Computed values

PdAg (No. 187) by revTPSS → density of states within about 0.2 eV of the Fermi level 0.485 states/eV per atom, mean Fermi velocity 6.651 10⁵ m/s, Drude plasma energy (mean over directions) 6.336 eV, Drude plasma energy (in the basal plane) 6.560 eV, Drude plasma energy (along c) 5.863 eV, resistivity times mean free path, ρλ (mean over directions) 8.888 10⁻¹⁶ Ω m²
VMn2Al (No. 225) by BLYP (remark: doubtful) → density of states within about 0.2 eV of the Fermi level 0.950 states/eV per atom, mean Fermi velocity 1.859 10⁵ m/s, spin polarisation near the Fermi level -72.17 %, largest spin moment on one atom 1.773 μB; vs measured: ordered moment 1.5 μB (for Mn, give or take 0.3, by neutron diffraction)
CaRuC (No. 129) by AM05 → density of states within about 0.2 eV of the Fermi level 0.452 states/eV per atom
TiNb2TaSi4 (Pmm2) by DFT-PBEsol (remark: doubtful) → density of states within about 0.2 eV of the Fermi level 0.436 states/eV per atom
CuRhAl4 (No. 65) by DFT-r2SCAN → density of states within about 0.2 eV of the Fermi level 0.116 states/eV per atom
ZnGeSe (No. 156) by rev-vdW-DF2 → density of states within about 0.2 eV of the Fermi level 0.336 states/eV per atom, mean Fermi velocity 7.601 10⁵ m/s
DyAg3Ga2 (P6/mmm) by DFT-PBEsol (remark: doubtful) → density of states within about 0.2 eV of the Fermi level 1.520 states/eV per atom, spin polarisation near the Fermi level -68.10 %
Pd4AuIn(100) surface (No. 12), 12.6 Å film by DFT (LDA) → density of states within about 0.2 eV of the Fermi level 0.615 states/eV per atom
Ni6SnSe2 (No. 107) by DFT-PBEsol → density of states within about 0.2 eV of the Fermi level 0.632 states/eV per atom
1T-VSe2, +0.8% biaxial strain in the (0001) plane by r2SCAN+D3(BJ) → density of states within about 0.2 eV of the Fermi level 0.536 states/eV per atom, mean Fermi velocity 1.787 10⁵ m/s, spin polarisation near the Fermi level 83.76 %, largest spin moment on one atom 1.316 μB, energy relative to the unstrained cell 1.124 meV/atom, mean in-plane stress, positive in tension 1.028 GPa
Ta2SnS4Se2 (No. 156) by DFT (LDA) → density of states within about 0.2 eV of the Fermi level 0.705 states/eV per atom
Ag2Fe3Ge (No. 166) by DFT-r2SCAN (remark: not the ground state) → density of states within about 0.2 eV of the Fermi level 0.644 states/eV per atom, spin polarisation near the Fermi level -64.85 %, largest spin moment on one atom 2.667 μB
AgAu2Sb (No. 47) by DFT-r2SCAN → density of states within about 0.2 eV of the Fermi level 0.330 states/eV per atom
Pt3SeS3Te2 (No. 156), +2.4% biaxial strain in the (0001) plane by rVV10 → density of states within about 0.2 eV of the Fermi level 0.434 states/eV per atom, energy relative to the unstrained cell 11.73 meV/atom, mean in-plane stress, positive in tension 3.591 GPa
Nb3W2 (No. 139) by r2SCAN-L → density of states within about 0.2 eV of the Fermi level 0.875 states/eV per atom
Zr3Si5 (No. 189) by LAK → density of states within about 0.2 eV of the Fermi level 0.508 states/eV per atom
Au2Cu3 (R-3m) by DFT-HSE06 → density of states within about 0.2 eV of the Fermi level 0.230 states/eV per atom
MoCoGaC (P-3m1) by DFT (LDA) → density of states within about 0.2 eV of the Fermi level 0.428 states/eV per atom
SnV2S5Te (No. 156) by vdW-DF2 → density of states within about 0.2 eV of the Fermi level 0.329 states/eV per atom, spin polarisation near the Fermi level 19.42 %, largest spin moment on one atom 1.186 μB
HfZrCSi (R3m), on the lattice of HfTaCSi by DFT-PBEsol → density of states within about 0.2 eV of the Fermi level 0.304 states/eV per atom, mean Fermi velocity 6.042 10⁵ m/s
BaAg2Bi2 (No. 11) by DFT-HSE06 → density of states within about 0.2 eV of the Fermi level 0.319 states/eV per atom
ordered Hf0.2Ti0.8N (No. 71) by DFT-PBEsol → density of states within about 0.2 eV of the Fermi level 0.396 states/eV per atom, shear modulus (Hill average) 189.2 GPa, Young's modulus (Hill average) 466.6 GPa, Poisson's ratio (Hill average) 0.233, longitudinal speed of sound in a polycrystal 8.527 km/s, transverse speed of sound in a polycrystal 5.030 km/s; vs measured: Hf0.2Ti0.8N (alloy, Fm-3m): Young's modulus 447 GPa (film, Berkovich nanoindentation)
TaNi6Ga (No. 123) by DFT-PBEsol → density of states within about 0.2 eV of the Fermi level 0.218 states/eV per atom
Fe2NiPb (No. 123) by DFT (LDA) → density of states within about 0.2 eV of the Fermi level 0.817 states/eV per atom, mean Fermi velocity 2.388 10⁵ m/s, spin polarisation near the Fermi level -42.11 %, largest spin moment on one atom 2.181 μB
Hf4Zr2InBi2 (No. 38) by HISS → density of states within about 0.2 eV of the Fermi level 0.257 states/eV per atom
TaRh2Al (No. 123) by BEEF-vdW → density of states within about 0.2 eV of the Fermi level 0.516 states/eV per atom, mean Fermi velocity 5.782 10⁵ m/s
Mn3ZnC (Pm-3m), -2.4% biaxial strain in the (110) plane by r2SCAN+SOC → density of states within about 0.2 eV of the Fermi level 0.378 states/eV per atom, largest spin moment on one atom 3.375 μB, largest orbital moment on one atom, in size 0.002 μB; vs measured: unstrained Mn3ZnC (cubic, Pm-3m): ordered moment 1.6 μB (for Mn, ferromagnetic cubic phase, between 233 K and 380 K)
ScGeSe3 (No. 36), +1% biaxial strain in the (010) plane, other dimensions held by DFT-HSE06 → density of states within about 0.2 eV of the Fermi level 0.193 states/eV per atom
Ir5CuAl4 (P4/mmm) by DFT-r2SCAN → density of states within about 0.2 eV of the Fermi level 0.242 states/eV per atom
NiAu (No. 129), at 8 GPa by DFT-PBEsol → density of states within about 0.2 eV of the Fermi level 0.999 states/eV per atom, mean Fermi velocity 2.434 10⁵ m/s, spin polarisation near the Fermi level -58.12 %, largest spin moment on one atom 0.453 μB
Y2Au2Pb, (100) slab, about 8 Å thick, with Cd for the outermost Au by rev-vdW-DF2 → density of states within about 0.2 eV of the Fermi level 0.631 states/eV per atom
La3Ag (No. 123), on the lattice of La3Cu by rMS-RPBEl → density of states within about 0.2 eV of the Fermi level 1.257 states/eV per atom, mean Fermi velocity 3.514 10⁵ m/s